Computed values

r2SCAN+rVV10 predicts that SnPbGe2 [Pmc21] has a DOS near EF (about ±0.2 eV) of 0.066 states/eV per atom.
r2SCAN+rVV10 predicts that B1 LaP has a 450 nm reflectance of 30 %, a 550 nm reflectance of 31 %, a 633 nm reflectance of 33 % and a 650 nm reflectance of 33 %.
HSE06 gives the point defect Hᵢ in Mg₃O₆Te [R3̄] a (+1/−1) charge transition level above the VBM of 4.23 eV and a (+1/−1) charge transition level below the CBM of 0.87 eV.
r2SCAN predicts that the 99Ru Mössbauer spectrum of HfRuIn5 [P4/mmm] has a Ru Mössbauer isomer shift with respect to ruthenium metal of -0.67 mm/s, an e²qQ for Ru of 0.17 mm/s, a principal component of the electric field gradient at the ruthenium site of 2.13 ×10²¹ V/m² and an EFG asymmetry parameter η at the Ru site of 0.00.
PET-OMat-S (machine-learned potential) gives Br₂HfI₄Li₂ [C2/m] an average volume per atom of 39.1 Å^3/atom.
GFN1-xTB (tight binding) predicts that AlAs₃Ga₃P [Pmm2] (biaxially strained by +1.5% in the (001) plane) has a ΔE vs. the undeformed cell of 2.658 meV per atom and a mean biaxial stress (tension positive) of 1.218 GPa.
r2SCAN gives CsF₆HgK [P3m1] an abs(m_spin) on Hg (SOC) of 0.57 μ_B and an abs(m_spin) on F (SOC) of 0.23 μ_B.
Boltzmann equation in r2SCAN gives BBa₃O₃P [P6₃/mmc] a Wigner coherence term as a fraction of the total lattice thermal conductivity at room temperature (r2SCAN, Boltzmann transport) of 8.66 %, a ratio of the largest to the smallest principal lattice thermal conductivity at room temperature calculated with r2SCAN of 1.2, a r2SCAN phonon thermal conductivity κph in the direction of poorest heat conduction at room temperature of 1.53 W/m-K, a r2SCAN average phonon linewidth-to-frequency ratio at room temperature of 4.3 % and an orientation-averaged phonon thermal conductivity at room temperature from r²SCAN Boltzmann transport calculations of 1.73 W/m-K.
r2SCAN+rVV10 shifted to the HSE06 gap predicts that BaGaLiSb₂ [I4̄m2] has a long-wavelength refractive index of 4.11, a high-frequency relative permittivity of 16.9, a RI at 589 nm of 3.95, a long-wavelength birefringence of 0.773, a birefringence (λ = 589 nm) of 0.450 and a direct optical absorption onset E_onset at 1 μm⁻¹ of 0.37 eV.
HSE06 gives the point defect Crᵢ in cubic CdS [F4̄3m] (remark: further charges may be stable) a zero-phonon line energy E_ZPL for capture of a hole by the defect with charge +1 of 1.10 eV, an E_rel (h⁺ capture at q = +1) of 0.54 eV, an average phonon energy ⟨ħω⟩ for hole trapping at a defect of charge +1 of 30 meV, a lower bound to the Huang-Rhys S factor for hole capture at a centre in charge state +1 of 17.8, a classical hole capture barrier (q = +1) of 0.15 eV and an emission peak energy for radiative hole capture in charge state +1 of 0.56 eV.
r2SCAN+U gives CoF₄Na₂ [Pbam] a maximum integrated spin magnetization within an atomic sphere of 2.62 μ_B, an average spin splitting in the highest 1 eV of occupied states of 0.001 eV, a mean spin-splitting energy over the first 1 eV of the unoccupied bands of 0.002 eV and an energy by which the best altermagnetic configuration is favored over the best non-altermagnetic one of 0.1 meV per magnetic atom.
HSE06 predicts that the (100) surface of LaNiBi [F-43m] (ending in Ni over LaBi, from the bulk band edges) has a surface ionization potential (IP) of 3.86 eV.
r2SCAN predicts that Ga2SeS2 [Imm2] (at 300 K) has a frequency at 50% cumulative lattice thermal conductivity for 100 nm grains of 67 cm^-1 and a frequency at 90% cumulative lattice thermal conductivity for 100 nm grains of 119 cm^-1.
HSE06 predicts that Gd₄O₄Se₄Ti [C2/m] has a high-frequency relative permittivity of 6.62, a RI of 2.57, a birefringence of 0.570, a sub-bandgap reflectance of 0.194 and an electronic contribution to the polarizability of 39.9 Å³ per formula unit.
r2SCAN predicts that the PdSn₃(001) surface [Cmce] (top layer 2 Pd, then 3 Sn) has an electron work function of 4.33 eV.
r2SCAN gives Ba₂Ga₅InSr₃ [P6̄m2] a L* of 76, a CIELAB a* of -3, a b* value of 3 and a C* value in CIELAB color space of 4.
r2SCAN predicts that CCr₂Si₂Th [P4/mmm] has a calculated electronic band gap of 0.00 eV.
r2SCAN+U+rVV10 predicts that KNiS₄V [P4₂/mnm] has a theoretical density of 2.69 g/cc.
HSE06 predicts that Br₆Cs₂NaNb [Fm3̄m] has a calculated electronic band gap of 1.61 eV.
r2SCAN gives Bi₂O₇Ru₂ [Fd3̄m] a Bi 6s projected DOS at the Fermi level (states/eV per Bi atom) of 0.013, a Bi 6p projected DOS at the Fermi level (states/eV per Bi atom) of 0.083, a Ru 4d projected DOS at the Fermi level (states/eV per Ru atom) of 0.93 and an O 2p projected DOS at the Fermi level (states/eV per O atom) of 0.080.
r2SCAN+rVV10 gives CeCuKTe₃ [Cmcm] a principal component of the electric field gradient at the potassium site of 0.32 ×10²¹ V/m², an EFG asymmetry parameter η at the K site of 0.21, a magnitude of CQ(K) of 0.470 MHz, a highest K NQR frequency of 0.236 MHz, a principal component of the electric field gradient at the copper site of -0.22 ×10²¹ V/m² and an EFG asymmetry parameter η at the Cu site of 0.58.
HSE06 predicts that HfKLiO₃ [Cmcm] has a calculated electronic band gap of 5.81 eV.
r2SCAN gives AlHfZn [P6₃/mmc] a g(EF) of 0.32 per eV per atom.
r2SCAN+rVV10 with HSE06 band edges predicts that the point defect Mo_Se in 2H-MoSe₂ [P6₃/mmc] has a (+1/0) charge transition level above the VBM of 0.30 eV and a donor ionization energy (+1/0) of 1.09 eV.
PET-OMAD-S (machine-learned potential) predicts that BiCuSSi [R3m] has a ΔEf of -0.04 eV per atom.
r2SCAN predicts that CaNa₄Se₆Si₂ [C2] has a me* of 0.77 m0.
PBEsol gives BaPd₆Sn₃Sr₂ [C2/m] an average volume per atom of 23.9 Å^3/atom.
r2SCAN+rVV10 gives Cs₃Se₈Y₃Zr [R3̄m] an E above hull of 5 meV per atom, a cohesive energy Ec of 4.82 eV per atom and a theoretical density of 4.67 g/cc.
r2SCAN gives AgAu₄Ga₃Y₂ [P4̄m2] a g(EF) of 0.48 per eV per atom.
r2SCAN+U+rVV10 gives Cl₆HfNi [P3̄1c] (T = 300 K) a lattice thermal conductivity of 2.2 W/m-K, an isotope-pure lattice thermal conductivity (LTC) of 2.2 W/m-K, a phonon thermal conductivity κph in grains of size 100 nm of 1.7 W/m-K, a lattice component of thermal diffusivity of 1.4 mm²/s, a constant-volume volumetric heat capacity ρc_v of 1.60 MJ/(m³ K) and an anharmonic linewidth/frequency (heat-capacity-weighted, %) of 2.3.
HSE06 gives YCuSn [P63mc] a calculated electronic band gap of 0.00 eV.
DD-r2SCANH gives O₆V₂Zn [Amm2] (biaxially strained by -1% in the (001) plane) a calculated electronic band gap of 4.42 eV. As measured, unstrained O6V2Zn (C2/m) has a band gap of 2.09 eV (powder, diffuse reflectance).